First-principles data

- LiSm3SiS7 (space group P63): HSE06 (remark: 4f levels left out) calculated E_g 2.82 eV
- In2Sn (space group Fm-3m): PBEsol calculated E_g 0.00 eV
- SbI3 (space group R-3c): r²SCAN+rVV10 calculated E_g 0.74 eV; vs measured: SbI3 (R-3): band gap = 2.1 eV (single crystal, 295 K, optical absorption)
- B2 VRu (space group Pm-3m): PBE calculated E_g 0.00 eV; vs measured: band gap = 0 eV (CsCl type, a metal, no gap)
- KCaPt6B2 (space group P6/mmm): r²SCAN calculated E_g 0.00 eV
- BaAl2ZrSe6 (space group I-42m): SCAN calculated E_g 0.00 eV
- CH2N2 (space group P21): r²SCAN calculated E_g 2.75 eV
- GaVS4 (space group Cmcm), +0.8% biaxial strain in the (001) plane: PBE calculated E_g 0.50 eV
- Na5TlO4 (space group P21212): HSE06 calculated E_g 2.30 eV
- SrInPO4 (space group Pnma): r²SCAN+rVV10 calculated E_g 3.47 eV
- YInN2 (space group P4/mmm), (110) facet, 11.9 Å film: PBEsol calculated E_g 0.00 eV
- In3Ga2 (space group C2/m): LDA calculated E_g 0.00 eV